DFT results

Formula	Space group	System	experiment	Theory	Result
CsLaTe2	R3m, no. 160	-	-	PBEsol+D3(BJ)	hole conductivity effective mass (directional harmonic mean) 0.573 m_e
ScIr4Al3	P4/mmm, no. 123	-	-	DFT (r2SCAN)	modulus of elasticity in shear 109 GPa; Young's modulus E 283 GPa; Poisson ratio (ν) 0.29; ρ 13.1 g/cc; bulk modulus 229 GPa; A^U 0.41
wolframite-type ZnMoO4	-	-	optical gap = 3.17 eV (at an unstated temperature, by optical absorption, on a powder of microcrystals)	hybrid DFT (HSE06)	theoretical maximum bandgap in the neighbourhood of the Fermi energy 3.743 eV; theoretical energy gap between occupied and unoccupied states 3.743 eV
Al5C3N	P63/mmc	Si on Al's site, site 4e at 0 0 0.15, in the growth that favours it most	-	r2SCAN with HSE06 band edges	ΔEf(q = +1) with the Fermi energy at the VBM -1.51 eV; ΔEf(q = 0) with the Fermi energy at the VBM 0.79 eV